First-principles data

With HSE06, we obtain for Li4IrCu (I422) a V/N of 16 A^3/atom.
With r2SCAN, we obtain for CuAl3As2Se2 (P-4m2, no. 115) a V/N of 22 A^3/atom.
Calculations on ScN (P-6m2) with LDA yield a V/N of 11 A^3/atom. When ScN (Fm-3m) is measured, the volume is 11.39 Å³/atom (diffraction).
With r²SCAN+rVV10, we obtain for Nb3Te2 (I4/mmm) a V/N of 23 A^3/atom.
With r²SCAN+D3(BJ), we obtain for LuScS2Cl2 (Pmm2, no. 25) a V/N of 24 A^3/atom.
With PBEsol, we obtain for Zr2PdAu3 (P4mm, no. 99) a V/N of 18 A^3/atom.
With HISS, we obtain for CsLiMgS2 (C2/m, no. 12) a V/N of 25 A^3/atom.
With r²SCAN+D4, we obtain for LiC32O4N2H33 (P1, no. 1) a V/N of 8 A^3/atom.
With PET-OMat-S (machine-learned potential), we obtain for Mn6In2N (P4/mmm, no. 123) a V/N of 14 A^3/atom.
With r2SCAN, we obtain for Ti2W3As4 (Cm, no. 8) a V/N of 17 A^3/atom.
With LDA, we obtain for ZrHf2Mo (P4/mmm, no. 123) a V/N of 19 A^3/atom.
Calculations on BaCaAgBi (F-43m, no. 216) with r²SCAN+rVV10 yield a V/N of 32 A^3/atom.
Calculations on AcTaO4 (Cmc21, no. 36) with r²SCAN+rVV10 yield a V/N of 14 A^3/atom.
Calculations on Mg2CdSnS4 (R3m, no. 160) with LDA yield a V/N of 19 A^3/atom.
Calculations on BaSrMg2Ag2 (Cmmm, no. 65) with r2SCAN yield a V/N of 30 A^3/atom.
With r2SCAN, we obtain for Sc8SbTe3 (Pm, no. 6) a V/N of 24 A^3/atom.
With rVV10, we obtain for Pt2SSe3 (Cm, no. 8) (external pressure of 6 GPa) a V/N of 19 A^3/atom.
With HSE06, we obtain for CoAl2 (I4/mmm) a V/N of 12 A^3/atom.
Calculations on HfZrCoNi (Amm2, no. 38) (ε_biax = +1% in the (001) plane) with PBEsol yield a V/N of 16 A^3/atom.
Calculations on MgHg7SSe7 (P3m1) with r²SCAN+rVV10 yield a V/N of 28 A^3/atom.
With r2SCAN, we obtain for Ta2Mn3Al (Cmmm, no. 65) (remark: doubtful: the run may have ended in a false, metastable or unconverged electronic or spin state) a V/N of 15 A^3/atom.
With r2SCAN, we obtain for Li3PdF6 (R-3, no. 148) a V/N of 11 A^3/atom.
With MACE-MPA-0 (machine-learned potential), we obtain for AgCdGaTe2Se (Cc, no. 9) (ε_biax = -1.5% in the (100) plane) a V/N of 31 A^3/atom.
Calculations on Ba2CaMgC4O12 (Pm, no. 6) with r2SCAN yield a V/N of 13 A^3/atom.